Ag2MgAlSe4 (I-4) / r²SCAN+rVV10 / plasma frequency: 1.64 eV / rms Fermi velocity: 1.65 ×10⁵ m/s / resistivity times mean free path: 34.0 ×10⁻¹⁶ Ω m² / lowest plasma frequency: 1.56 eV / highest plasma frequency: 1.68 eV / resistivity times mean free path along best axis: 30.4 ×10⁻¹⁶ Ω m²
ZrVAs (I4/mmm) / r²SCAN / plasma frequency: 3.46 eV / rms Fermi velocity: 3.79 ×10⁵ m/s / resistivity times mean free path: 17.1 ×10⁻¹⁶ Ω m² / lowest plasma frequency: 3.04 eV / highest plasma frequency: 3.65 eV / resistivity times mean free path along best axis: 15.3 ×10⁻¹⁶ Ω m²
Ba6Tc2ON6 (R-3) / r²SCAN / plasma frequency: 0.71 eV / rms Fermi velocity: 1.04 ×10⁵ m/s / resistivity times mean free path: 114 ×10⁻¹⁶ Ω m² / lowest plasma frequency: 0.61 eV / highest plasma frequency: 0.87 eV / resistivity times mean free path along best axis: 79.6 ×10⁻¹⁶ Ω m²
NiAsP (P213) / r²SCAN / plasma frequency: 1.55 eV / rms Fermi velocity: 3.11 ×10⁵ m/s / resistivity times mean free path: 67.8 ×10⁻¹⁶ Ω m²
PdAu5Zn6 (Immm) / r²SCAN / plasma frequency: 8.36 eV / rms Fermi velocity: 12.8 ×10⁵ m/s / resistivity times mean free path: 9.26 ×10⁻¹⁶ Ω m² / lowest plasma frequency: 7.92 eV / highest plasma frequency: 8.63 eV / resistivity times mean free path along best axis: 8.74 ×10⁻¹⁶ Ω m²
LaNb2Os2 (I4/mmm) / r²SCAN / plasma frequency: 3.76 eV / rms Fermi velocity: 4.23 ×10⁵ m/s / resistivity times mean free path: 15.4 ×10⁻¹⁶ Ω m² / lowest plasma frequency: 3.50 eV / highest plasma frequency: 3.89 eV / resistivity times mean free path along best axis: 14.7 ×10⁻¹⁶ Ω m²
PdRu2O6 (P321) / r²SCAN / plasma frequency: 1.12 eV / rms Fermi velocity: 1.32 ×10⁵ m/s / resistivity times mean free path: 56.1 ×10⁻¹⁶ Ω m² / lowest plasma frequency: 0.75 eV / highest plasma frequency: 1.63 eV / resistivity times mean free path along best axis: 27.6 ×10⁻¹⁶ Ω m²
Sc2MgAg (P4/mmm) / r²SCAN / plasma frequency: 4.06 eV / rms Fermi velocity: 4.06 ×10⁵ m/s / resistivity times mean free path: 12.9 ×10⁻¹⁶ Ω m² / lowest plasma frequency: 3.44 eV / highest plasma frequency: 4.34 eV / resistivity times mean free path along best axis: 11.0 ×10⁻¹⁶ Ω m²
Mg4Zn3 (I4/mmm) / r²SCAN / plasma frequency: 7.96 eV / rms Fermi velocity: 12.0 ×10⁵ m/s / resistivity times mean free path: 9.77 ×10⁻¹⁶ Ω m² / lowest plasma frequency: 7.67 eV / highest plasma frequency: 8.10 eV / resistivity times mean free path along best axis: 9.54 ×10⁻¹⁶ Ω m²
PtTe2 (platinum ditelluride) (P63mc) / r²SCAN+rVV10 / plasma frequency: 2.33 eV / rms Fermi velocity: 4.21 ×10⁵ m/s / resistivity times mean free path: 40.6 ×10⁻¹⁶ Ω m² / lowest plasma frequency: 2.29 eV / highest plasma frequency: 2.42 eV / resistivity times mean free path along best axis: 40.5 ×10⁻¹⁶ Ω m² [observed: PtTe2 (P-3m1): plasma energy 3.43 eV (in the basal plane, at 10 K, from infrared reflectivity, on a single crystal)]
Rh6PtSn (C2/m) / r²SCAN / plasma frequency: 3.51 eV / rms Fermi velocity: 2.22 ×10⁵ m/s / resistivity times mean free path: 10.1 ×10⁻¹⁶ Ω m² / lowest plasma frequency: 3.35 eV / highest plasma frequency: 3.67 eV / resistivity times mean free path along best axis: 9.45 ×10⁻¹⁶ Ω m²
La5Cu2Ge (I4/mcm) / r²SCAN / plasma frequency: 2.26 eV / rms Fermi velocity: 2.34 ×10⁵ m/s / resistivity times mean free path: 24.4 ×10⁻¹⁶ Ω m² / lowest plasma frequency: 2.18 eV / highest plasma frequency: 2.30 eV / resistivity times mean free path along best axis: 24.0 ×10⁻¹⁶ Ω m²
Hf2Ni2Rh4C (I4/mmm) / r²SCAN / plasma frequency: 0.86 eV / rms Fermi velocity: 4.02 ×10⁵ m/s / resistivity times mean free path: 285 ×10⁻¹⁶ Ω m² / lowest plasma frequency: 0.79 eV / highest plasma frequency: 0.89 eV / resistivity times mean free path along best axis: 257 ×10⁻¹⁶ Ω m²
La2AgZn (Pmm2) / r²SCAN / plasma frequency: 3.56 eV / rms Fermi velocity: 4.44 ×10⁵ m/s / resistivity times mean free path: 18.2 ×10⁻¹⁶ Ω m² / lowest plasma frequency: 3.36 eV / highest plasma frequency: 3.69 eV / resistivity times mean free path along best axis: 16.1 ×10⁻¹⁶ Ω m²
Hf3TiC4 (Cmmm) / r²SCAN / plasma frequency: 3.46 eV / rms Fermi velocity: 6.85 ×10⁵ m/s / resistivity times mean free path: 29.2 ×10⁻¹⁶ Ω m² / lowest plasma frequency: 3.33 eV / highest plasma frequency: 3.65 eV / resistivity times mean free path along best axis: 25.2 ×10⁻¹⁶ Ω m²
Zn4InGa (F-43m) / r²SCAN / plasma frequency: 9.72 eV / rms Fermi velocity: 13.8 ×10⁵ m/s / resistivity times mean free path: 7.47 ×10⁻¹⁶ Ω m²
LaNi2GaSi (P4/nmm) / r²SCAN / plasma frequency: 4.42 eV / rms Fermi velocity: 4.01 ×10⁵ m/s / resistivity times mean free path: 10.7 ×10⁻¹⁶ Ω m² / lowest plasma frequency: 3.22 eV / highest plasma frequency: 4.91 eV / resistivity times mean free path along best axis: 8.59 ×10⁻¹⁶ Ω m²
Nb5ZnB2 (I4/mcm) / r²SCAN / plasma frequency: 3.10 eV / rms Fermi velocity: 3.07 ×10⁵ m/s / resistivity times mean free path: 16.7 ×10⁻¹⁶ Ω m² / lowest plasma frequency: 3.06 eV / highest plasma frequency: 3.12 eV / resistivity times mean free path along best axis: 16.2 ×10⁻¹⁶ Ω m²
Ba3Sr2Ca (Cmmm) / r²SCAN / plasma frequency: 1.49 eV / rms Fermi velocity: 2.22 ×10⁵ m/s / lowest plasma frequency: 1.39 eV / highest plasma frequency: 1.66 eV
Y3Mg11 (Immm) / r²SCAN / plasma frequency: 3.57 eV / rms Fermi velocity: 4.41 ×10⁵ m/s / resistivity times mean free path: 18.2 ×10⁻¹⁶ Ω m² / lowest plasma frequency: 3.33 eV / highest plasma frequency: 3.83 eV / resistivity times mean free path along best axis: 17.5 ×10⁻¹⁶ Ω m²
Hf2Ta2AlC3 (P63/mmc) / r²SCAN / plasma frequency: 3.18 eV / rms Fermi velocity: 4.15 ×10⁵ m/s / resistivity times mean free path: 21.6 ×10⁻¹⁶ Ω m² / lowest plasma frequency: 1.80 eV / highest plasma frequency: 3.68 eV / resistivity times mean free path along best axis: 16.2 ×10⁻¹⁶ Ω m²
Cr5B2As (I4/mcm) / r²SCAN / plasma frequency: 1.94 eV / rms Fermi velocity: 1.59 ×10⁵ m/s / resistivity times mean free path: 23.2 ×10⁻¹⁶ Ω m² / lowest plasma frequency: 1.61 eV / highest plasma frequency: 2.09 eV / resistivity times mean free path along best axis: 20.1 ×10⁻¹⁶ Ω m²
CuInTiTe3 (Cmcm) / r²SCAN+rVV10 / plasma frequency: 1.25 eV / rms Fermi velocity: 3.21 ×10⁵ m/s / resistivity times mean free path: 111 ×10⁻¹⁶ Ω m² / lowest plasma frequency: 0.96 eV / highest plasma frequency: 1.47 eV / resistivity times mean free path along best axis: 85.2 ×10⁻¹⁶ Ω m²
Sr2Au3InAl4 (P-4m2) / r²SCAN / plasma frequency: 5.06 eV / rms Fermi velocity: 7.20 ×10⁵ m/s / resistivity times mean free path: 14.3 ×10⁻¹⁶ Ω m² / lowest plasma frequency: 3.49 eV / highest plasma frequency: 5.68 eV / resistivity times mean free path along best axis: 11.3 ×10⁻¹⁶ Ω m²
Ca4RhAg (P4/mmm) / r²SCAN / plasma frequency: 2.97 eV / rms Fermi velocity: 5.28 ×10⁵ m/s / resistivity times mean free path: 30.1 ×10⁻¹⁶ Ω m² / lowest plasma frequency: 2.88 eV / highest plasma frequency: 3.01 eV / resistivity times mean free path along best axis: 29.3 ×10⁻¹⁶ Ω m²
Zr2RhSi (Pmc21) / r²SCAN / plasma frequency: 2.76 eV / rms Fermi velocity: 2.59 ×10⁵ m/s / resistivity times mean free path: 19.0 ×10⁻¹⁶ Ω m² / lowest plasma frequency: 1.95 eV / highest plasma frequency: 3.38 eV / resistivity times mean free path along best axis: 14.4 ×10⁻¹⁶ Ω m²
ZnAl3 (Pm-3m) / r²SCAN / plasma frequency: 12.17 eV / rms Fermi velocity: 16.0 ×10⁵ m/s / resistivity times mean free path: 5.53 ×10⁻¹⁶ Ω m²
BaZnSi2 (Pnma) / r²SCAN / plasma frequency: 1.56 eV / rms Fermi velocity: 3.86 ×10⁵ m/s / resistivity times mean free path: 83.8 ×10⁻¹⁶ Ω m² / lowest plasma frequency: 1.21 eV / highest plasma frequency: 2.09 eV / resistivity times mean free path along best axis: 50.4 ×10⁻¹⁶ Ω m²
YMgHg2 (Fm-3m) / r²SCAN / plasma frequency: 5.88 eV / rms Fermi velocity: 10.2 ×10⁵ m/s / resistivity times mean free path: 14.6 ×10⁻¹⁶ Ω m²
Heusler Ni2MnSn (Fm-3m) / r²SCAN / plasma frequency: 6.25 eV / rms Fermi velocity: 6.40 ×10⁵ m/s / resistivity times mean free path: 8.72 ×10⁻¹⁶ Ω m² / spin polarisation of current: 52 %
Ag2ZrTi2S6 (P-31m) / r²SCAN / plasma frequency: 1.89 eV / rms Fermi velocity: 2.43 ×10⁵ m/s / resistivity times mean free path: 36.9 ×10⁻¹⁶ Ω m² / lowest plasma frequency: 0.35 eV / highest plasma frequency: 2.30 eV / resistivity times mean free path along best axis: 24.9 ×10⁻¹⁶ Ω m²
Hf4AlSi (I422) / r²SCAN / plasma frequency: 3.25 eV / rms Fermi velocity: 3.52 ×10⁵ m/s / resistivity times mean free path: 17.4 ×10⁻¹⁶ Ω m² / lowest plasma frequency: 2.91 eV / highest plasma frequency: 3.85 eV / resistivity times mean free path along best axis: 12.3 ×10⁻¹⁶ Ω m²